- Ta [Im-3m], at 8 GPa: EAM (force field) mean atomic volume 17.4 A^3/atom; vs experimental value: Ta (Im-3m) at ambient pressure: volume 18.01 Å³/atom (diffraction)
- Sr4GeS5 [P2_1/m]: r²SCAN mean atomic volume 28.0 A^3/atom
- LiAl(CN2)2 [Pbcn]: r²SCAN+D4 mean atomic volume 9.8 A^3/atom
- Pa2GdSb3 [P6_3/mmc]: GGA-PBE mean atomic volume 30.3 A^3/atom